{"formula": "FeSb2", "sg": "I4/mcm", "experiment": "FeSb2 (orthorhombic Pnnm): highest zone-centre phonon = 269.1 cm⁻¹ (single crystal, 295 K, infrared reflectance)", "xc": "MACE-MPA-0 (machine-learned potential)", "remark": "without LO-TO splitting", "highest zone-center phonon [cm⁻¹]": 150}
{"formula": "intermetallic CoNi₂", "case": "(001)-oriented slab, ~12 Å slab cut parallel to the {111} planes of the cubic parent structure", "xc": "r2SCAN meta-GGA", "work function [eV]": 5.0}
{"formula": "Rh(111) on Ta-ended TaN(0001) (tungsten carbide structure)", "xc": "r2SCAN+rVV10", "spacing [Å]": 2.26}
{"formula": "yttrium molybdenum carbide (YMoC₂)", "sg": "Pnma, orthorhombic", "xc": "r2SCAN meta-GGA", "formation energy [eV per atom]": -0.4}
{"formula": "Na₂NpTeO₇", "sg": "Ama2, orthorhombic", "xc": "r2SCAN meta-GGA", "electrons per atom (filled shells, Te 5p)": 1.2, "band centre from the valence band top (filled shells, Te 5p) [eV]": -5.81, "electrons per atom (filled shells, O 2p)": 4.8, "band centre from the valence band top (filled shells, O 2p) [eV]": -2.80}
{"formula": "Be2SSe", "sg": "I-42d", "case": "at 16 GPa", "xc": "r2SCAN meta-GGA", "volume [Å³ per atom]": 14}
{"formula": "intermetallic BaMgCu₂", "sg": "R3̄m, rhombohedral", "xc": "BEEF-vdW", "volume [Å³ per atom]": 26}
{"formula": "Tl4GaSi3Te9", "sg": "R-3m", "xc": "HSE06 hybrid DFT", "computed least direct gap [eV]": 0.82}
{"formula": "magnesium zirconium antimonide (MgZrSb)", "sg": "P4/nmm, tetragonal", "xc": "r2SCAN meta-GGA", "formation energy [eV per atom]": -0.6}
{"formula": "lanthanum protactinium plutonium nitride (La₂PaPuN₆)", "sg": "P2₁/c, monoclinic", "xc": "r2SCAN meta-GGA", "electron density of states mass [m_e]": 3.5, "effective density of conduction states at 300 K [per cm³]": 1.6e+20, "distance to the next conduction band of its spin [eV]": 0.07, "hole mass [m_e]": 1.6, "hole density of states mass [m_e]": 3.0, "effective density of valence states at 300 K [per cm³]": 1.3e+20}
{"formula": "PaOBr₂", "sg": "R3m, rhombohedral", "xc": "r2SCAN+rVV10", "mean Bader basin volume (Pa) [Å³]": 18.0, "mean Bader basin volume (O) [Å³]": 11.0, "mean Bader basin volume (Br) [Å³]": 32.8}
{"formula": "hexagonal Tm(101̄0) on tetragonal Nb₅Si₃(100)", "xc": "r2SCAN+rVV10", "work of separation [J/m²]": 3.14, "shortest distance across [Å]": 2.71, "contact potential [eV]": -0.808}
{"formula": "dysprosium magnesium silicide (Dy₂MgSi₂)", "sg": "P4/mbm, tetragonal", "xc": "r2SCAN meta-GGA", "resistivity times mean free path along worst axis [×10⁻¹⁶ Ω m²]": 43.7}
{"formula": "NaC₂O₂", "sg": "P2₁/c, monoclinic", "case": "absolute temperature 300 K", "xc": "r2SCAN meta-GGA", "cubic forces at classical thermal displacements percent of harmonic": 13, "tunnelling percent of conductivity": 23}
{"formula": "cesium ytterbium sulfide (CsYbS₂)", "sg": "P6₃/mmc, hexagonal", "xc": "HSE06 hybrid DFT", "computed band gap [eV]": 2.3}
{"formula": "zinc beryllium telluride (ZnBe₂Te₃)", "sg": "Cc, monoclinic", "case": "mobile electrons", "xc": "r2SCAN+SOC", "Seebeck coefficient at 900 K (doping 1e+18 per cm³) [μV/K]": -678, "Seebeck coefficient at 900 K (doping 1e+19 per cm³) [μV/K]": -480, "Seebeck coefficient at 900 K (doping 1e+20 per cm³) [μV/K]": -287, "Seebeck coefficient at 900 K (doping 1e+21 per cm³) [μV/K]": -126}